DFT results

formula, symmetry, system, functional, remark, highest phonon wavenumber at q = 0 (without LO–TO splitting) [cm-1], measured
Sc2RhAu intermetallic, P4/mmm, -, MACE-MPA-0 (machine-learned potential), without LO-TO splitting, 218, -
rock-salt titanium(IV) carbide, Fm-3m, -, PET-OMat-S (machine-learned potential), without LO-TO splitting, 466, -
sodium mercury telluride Na2HgTe2, I4/mmm, -, PBEsol, without LO-TO splitting, 206, -
chalcopyrite-type zinc germanium diphosphide, -, -, r²SCAN, without LO-TO splitting, 394, highest zone-centre phonon = 399 cm⁻¹ (optical phonon spectroscopy)
Mg3ZnO4, P4/mmm, -, r²SCAN, without LO-TO splitting, 623, -
MgB2SeS3, Cm, -, PBEsol, without LO-TO splitting, 776, -
Ba2SrB2O6, C2/m, -, r²SCAN, without LO-TO splitting, 1230, -
TiPdGe, F-43m, -0.75% biaxial strain in the (110) plane, PBEsol, without LO-TO splitting, 257, -